MgY2F8 [C2/m], +1.5% uniaxial strain along [010] | r²SCAN | lowest zone-center optical phonon frequency (negative if imaginary): 114.5 1/cm | average high-frequency dielectric constant: 2.252 | long-wavelength index of refraction (isotropic average): 1.500
Sr₃Ag₂Sn₂P₄ [P3̄m1], in the Sr₃Ag₂Zn₂P₄ lattice | PET-OMat-S (machine-learned potential) | lowest zone-center optical phonon frequency (negative if imaginary): 36.64 1/cm
Pb₂SnS₂Se [P3̄m1] | SevenNet-l3i5 (machine-learned potential) | lowest zone-center optical phonon frequency (negative if imaginary): -31.23 1/cm
Pt₂Se₃Te [P3m1], -1% uniaxial deformation along [11̄00] | r2SCAN+D3(BJ) | lowest zone-center optical phonon frequency (negative if imaginary): 33.30 1/cm
YBiO₄ [I4₁/amd] | PBEsol | lowest zone-center optical phonon frequency (negative if imaginary): -40.36 1/cm
2H-tungsten disulphide [P6₃/mmc], shear strain of +6.75% between the [0001] and [11̄00] directions | rev-vdW-DF2 | lowest zone-center optical phonon frequency (negative if imaginary): 17.62 1/cm
K₅H₄F [R3̄m] | AM05 | lowest zone-center optical phonon frequency (negative if imaginary): 48.98 1/cm
InGeSb [P6₃mc] | r²SCAN | lowest zone-center optical phonon frequency (negative if imaginary): 44.84 1/cm
SiGe [P3m1], 3 GPa | HSE06 | lowest zone-center optical phonon frequency (negative if imaginary): 61.11 1/cm
RuAu [P4/nmm] | HISS | lowest zone-center optical phonon frequency (negative if imaginary): 64.39 1/cm
TiCr₂Mn [F4̄3m] | HSE06 | lowest zone-center optical phonon frequency (negative if imaginary): 247.8 1/cm
zinc(II) oxide (ZnO) [I4/m] | r2SCAN+D3(BJ) | lowest zone-center optical phonon frequency (negative if imaginary): 68.67 1/cm | average high-frequency dielectric constant: 3.691 | long-wavelength index of refraction (isotropic average): 1.921; vs lab value: ZnO (wurtzite, P63mc): electronic permittivity 3.72 (low temperature), refractive index 2.029 (one of two listed values)
TiBiS₂ [P6̄m2], shear strain of +3.6% between the [112̄0] and [0001] directions | PBEsol | lowest zone-center optical phonon frequency (negative if imaginary): 39.61 1/cm
Mo₂PtNi [Pmmm] | MACE-MPA-0 (machine-learned potential) | lowest zone-center optical phonon frequency (negative if imaginary): 100.8 1/cm
diplatinum silicide (Pt₂Si) [Fm3̄m] | MACE-MPA-0 (machine-learned potential) | lowest zone-center optical phonon frequency (negative if imaginary): 150.8 1/cm
Sn4Se5 [I4/m], on the lattice of Sn4S5 | r²SCAN | lowest zone-center optical phonon frequency (negative if imaginary): 41.29 1/cm
V₂TiSiC₄ [P3m1], +2.25% strain along [0001], no Poisson relaxation | MACE-MPA-0 (machine-learned potential) | lowest zone-center optical phonon frequency (negative if imaginary): 91.74 1/cm
Bi2S3 [R-3m] | rVV10 | lowest zone-center optical phonon frequency (negative if imaginary): 40.96 1/cm | isotropic average of the lattice thermal conductivity tensor at 300 K: 2.532 W/mK | in-plane (⊥ c) lattice thermal conductivity at 300 K: 3.212 W/mK | c-axis lattice thermal conductivity at 300 K: 1.172 W/mK | directionally averaged lattice thermal conductivity at 300 K without isotope scattering: 2.534 W/mK; vs lab value: Bi2S3 (Pnma): thermal conductivity 0.74 W/(m K) (polycrystal, 298 K, approximate, spark plasma sintered, 200-300 nm grains, 96.8% dense), thermal conductivity 0.87 W/(m K) (polycrystal, 295 K), thermal conductivity 0.021 W/(cm K), or 2.1 W/(m K)
RuCu₅ [Cmmm] | PBEsol | lowest zone-center optical phonon frequency (negative if imaginary): 146.3 1/cm
Ga₅P₂As₂Sb [I4̄m2] | PET-OMat-S (machine-learned potential) | lowest zone-center optical phonon frequency (negative if imaginary): 51.30 1/cm | isotropic average of the lattice thermal conductivity tensor at 300 K: 17.38 W/mK | in-plane (⊥ c) lattice thermal conductivity at 300 K: 20.39 W/mK | directionally averaged lattice thermal conductivity at 300 K without isotope scattering: 17.70 W/mK
Ga₂AlBSb₄ [P3m1], -2% (0001) biaxial strain | PBEsol | lowest zone-center optical phonon frequency (negative if imaginary): 33.66 1/cm
LiCuSe [P6̄m2] | vdW-DF | lowest zone-center optical phonon frequency (negative if imaginary): 50.89 1/cm
BaB2SiS6 [P1] | PBEsol | lowest zone-center optical phonon frequency (negative if imaginary): 80.74 1/cm | average high-frequency dielectric constant: 6.220 | long-wavelength index of refraction (isotropic average): 2.494
Zn₃Al [Cmmm] | AM05 | lowest zone-center optical phonon frequency (negative if imaginary): 101.3 1/cm
Ta3Mn3Ir3Al2Tl [Imm2] | PBEsol | lowest zone-center optical phonon frequency (negative if imaginary): 85.11 1/cm
Zn₂SSe [P4̄m2], 1.5 GPa | MACE-MPA-0 (machine-learned potential) | lowest zone-center optical phonon frequency (negative if imaginary): 59.37 1/cm
Ta₂ZrN₃ [Ima2] | PET-OMat-S (machine-learned potential) | lowest zone-center optical phonon frequency (negative if imaginary): 148.7 1/cm
rutile titania [P4₂/mnm], 2.5 GPa | r²SCAN (remark: doubtful) | lowest zone-center optical phonon frequency (negative if imaginary): 90.57 1/cm
Ga2Te2BrI [Cm], on the lattice of Al2Te2BrI | PET-OMat-S+D3(BJ) (machine-learned potential) | lowest zone-center optical phonon frequency (negative if imaginary): 31.14 1/cm
Cd₃Zn₄Se₇ [R3m], +1% (0001) biaxial strain | Stillinger-Weber (force field) | lowest zone-center optical phonon frequency (negative if imaginary): 26.26 1/cm
Sn4Ge7Pb [P3m1] | PBEsol | lowest zone-center optical phonon frequency (negative if imaginary): 23.36 1/cm
Pb₄SnTe₅ [Immm] | r²SCAN | lowest zone-center optical phonon frequency (negative if imaginary): -42.10 1/cm